Simulation summary

Ba2Au3In4Bi (space group P-4m2, tetragonal)
functional: DFT (r2SCAN)
reflectance at a wavelength of 450 nm: 54 %
reflectance at a wavelength of 550 nm: 56 %
reflectance at a wavelength of 633 nm: 58 %
reflectance at a wavelength of 650 nm: 58 %

BaLa2O4 (space group Fd-3m, cubic), substitutional fluorine on the oxygen site, in the growth regime where the defect forms most readily
functional: r2SCAN with HSE06 band edges
formation energy (charge +1, Fermi level at VBM): -3.37 eV

LaFeC2 (space group P41, tetragonal)
functional: DFT (r2SCAN)
La 5d electron count per atom (filled states): 2.0
EF-referenced center of mass of the occupied La 5d partial DOS: -3.39 eV
La 4f electron count per atom (filled states): 0.2
EF-referenced center of mass of the occupied La 4f partial DOS: -2.15 eV
Fe 3d electron count per atom (filled states): 6.6
EF-referenced center of mass of the occupied Fe 3d partial DOS: -2.26 eV

CsNaUCl6 (space group P-31c, trigonal)
functional: r2SCAN+U
Cs 5p electron count per atom (filled states): 6.0
occupied Cs 5p band center relative to the valence band maximum: -7.08 eV
U 6d electron count per atom (filled states): 2.1
U 5f electron count per atom (filled states): 2.7
occupied U 5f band center relative to the valence band maximum: -0.76 eV
Cl 3p electron count per atom (filled states): 5.5

Ba2YScS5 (space group Cmc21, orthorhombic), 600 K
functional: r2SCAN+rVV10
cubic anharmonic force as a percentage of the harmonic force at classical thermal displacements: 26
4ph percentage of the scattering rate of heat-carrying modes: 11
percentage of κ_lat carried by phonon coherences: 20

RbAlF4 (space group P4/mbm, tetragonal)
functional: DFT (r2SCAN)
cell volume per atom: 13.7 A^3/atom
expt.: volume 13.84 Å³/atom (diffraction)

Rb2HfW3O12 (space group R-3m, rhombohedral)
functional: r2SCAN shifted to the HSE06 gap
refractive index n (λ → ∞): 2.11
electronic part of the relative permittivity (εel): 4.46
index of refraction at 589 nm: 2.20
zero-frequency electronic birefringence Δn(0): 0.044
refractive-index anisotropy at 589 nm: 0.044
νd: 17

NaAlSi (space group P4/nmm, tetragonal)
functional: r2SCAN + spin-orbit coupling
remark: The undoped crystal's own electrons and holes change the coefficient by 10 μV/K or more up to 10²¹ per cm³ at 300 K, up to 10²¹ at 600 K and up to 10²¹ at 900 K, and the second set's often at heavier doping and lower temperature too. Those values hang on the overlap, and on giving electrons and holes the same relaxation time. r2SCAN can close a real gap. HSE06 gives these bands no gap
S_undoped(300 K) with DOS scattering: -40 μV K⁻¹
S_undoped(600 K) with DOS scattering: -55 μV K⁻¹
S_undoped(900 K) with DOS scattering: -42 μV K⁻¹